Simulation summary

compound; symmetry; case; functional; remark; result; experimental value
TiSiO4; F-43m; -; PBEsol; doubtful; lowest optical phonon frequency at Γ (imaginary shown as negative) 17.80 cm-1; -
cubic Nb6InSn; Pm-3; -; PBEsol; doubtful: the cell and its end members may not have kept one structure; mixing enthalpy with respect to Pm-3n Nb3Sn and Pm-3n Nb3In 0.573 meV per atom; -
triclinic thallium(I) tricyanomethanide (TlC4N3); P-1; -; HSE06; -; calculated band gap 3.82 eV; -
B1 rubidium chloride; -; -; PBEsol; -; calculated band gap 4.90 eV; band gap = 8.5 eV
tetragonal Cs2CdTe4; I-42d; -; r2SCAN+rVV10; -; volume per atom 45.5 Å³/atom; -
rhombohedral CaNi; R-3m; -; r2SCAN; the magnetic order is undecided; net spin moment 0.06 μ_B/atom; -
rock-salt hafnium(III) nitride; -; (001) biaxial strain, ε∥ = +3%, ε⊥ = 0; PBEsol; -; room-temperature resistivity 15.3 μΩ·cm; unstrained HfN (cubic, Fm-3m): resistivity = 33 μΩ cm (298 K)
tetragonal Ta2WB2; P4/mbm; -; r2SCAN; -; "crystal density 15.50 g/cc; atomization energy per atom 7.98 eV per atom; N(EF) 0.19 per eV per atom"; -
Rb2Hg3S4; Ibam; -; r2SCAN+rVV10; -; net spin moment 0.00 μ_B/atom; -
HoCo2Si2; I4/mmm; -; PBE; -; "crystal density 7.74 g/cc; ΔE vs. competing phases -83 meV per atom; N(EF) 0.55 per eV per atom"; -
hcp hafnium metal; -; -; revPBE; -; "density of states within about 0.2 eV of the Fermi energy 0.778 states/eV per atom; average Fermi velocity 4.085 10⁵ m/s; isotropically averaged Drude plasma energy 4.137 eV; unscreened plasma energy in the basal plane 4.096 eV; c-axis Drude plasma frequency 4.218 eV; directionally averaged resistivity–mean free path product 14.02 10⁻¹⁶ Ω m²"; -
orthorhombic Sr3NbSb3O; Pnma; -; r2SCAN; -; net spin moment 0.00 μ_B/atom; -
orthorhombic barium manganese tetrafluoride (BaMnF4); Cmc2_1; -; r2SCAN+U fit to orders, Monte Carlo; -; Néel temperature from energy mapping 23 K; Néel temperature = 25 K (approximate)
hexagonal KAuTe; P6_3/mmc; -; r2SCAN+rVV10; -; "shear modulus μ 18.3 GPa; E-modulus 46.5 GPa"; -
rock-salt ZrN; Fm-3m; -; PBEsol; -; "density of states within about 0.2 eV of the Fermi energy 0.326 states/eV per atom; average Fermi velocity 10.37 10⁵ m/s; Voigt–Reuss–Hill shear modulus 161.9 GPa; isotropic Young's modulus in the Voigt–Reuss–Hill (VRH) scheme 404.9 GPa; single-crystal elastic constant C11 589.5 GPa; single-crystal elastic constant C12 110.1 GPa"; shear modulus = 153 GPa (rock salt, average shear modulus), Young's modulus = 510 GPa (fcc), C11 = 471 GPa (rock salt), C12 = 88 GPa (rock salt)
defect chalcopyrite HgIn2Te4; -; -; the Wannier-Mott model (on r2SCAN's masses and permittivity); -; "Wannier exciton Bohr radius aX 76.5 angstrom; exciton binding energy Eb (Wannier–Mott model) 0.010 eV"; -
Zr2TiNbN4; C2/m; (010) surface, 4.7 Å film; r2SCAN; -; E_vac − EF 3.12 eV; -
cubic nickel monohydride (NiH); Fm-3m; -; PBE; -; bulk elastic modulus 200 GPa; bulk modulus = 191 GPa (gamma2, fcc metal lattice with octahedral H (rocksalt), powder, 300 K, x-ray diffraction equation of state)
cubic CaLaON; F-43m; -; a learned potential, at 300 K with vibrations, on a structure that the potential relaxed and DFT didn't; -; volume at 300 K from a machine-learned potential including vibrational effects 16.61 Å³/atom; -
monoclinic Li4Mo3O11; C2; -; r2SCAN; -; bulk elastic modulus 17 GPa; -
fluorite-type barium difluoride; -; -; LDA; -; "Voigt–Reuss–Hill shear modulus 27.08 GPa; isotropic Young's modulus in the Voigt–Reuss–Hill (VRH) scheme 72.17 GPa; single-crystal elastic constant C11 105.1 GPa; single-crystal elastic constant C12 55.24 GPa; single-crystal elastic constant C44 28.61 GPa; ν_VRH 0.333"; shear modulus = 25 GPa (cubic, polycrystal, 293 K), Young's modulus = 65.3 GPa (single crystal, in the (111) plane, from single-crystal elastic compliances), C11 = 90.7 GPa (293 K), C12 = 41 GPa (frankdicksonite, single crystal, 298 K), C44 = 25.68 GPa (single crystal, 298 K), Poisson's ratio = 0.31 (fluorite)
monoclinic CuZnF4; P2_1/c; -; r2SCAN; -; "largest atomic magnetic moment 0.77 μ_B; magnetic polarization J 0.00 T; energy of the lowest non-ferromagnetic order relative to the ferromagnetic state -1 meV per magnetic atom"; -
rhombohedral B2PSb; R3m; -3% axial strain in the [0001] direction; PBEsol; -; "single-crystal elastic constant C13 57.74 GPa; single-crystal elastic constant C33 350.5 GPa; single-crystal elastic constant C44 104.9 GPa; E_strain 13.29 meV per atom; uniaxial tensile stress (negative in compression) -9.774 GPa; ν_VRH 0.186"; -
trigonal InGaAlP3; P3m1; -; GFN1-xTB (tight binding); -; "single-crystal elastic constant C44 29.28 GPa; ν_VRH 0.297; Vickers hardness predicted by an empirical model 5.011 GPa; vL (polycrystal) 5.626 km/s; transverse elastic wave velocity in the polycrystal 3.024 km/s; Debye temperature from elastic constants 352.3 K"; -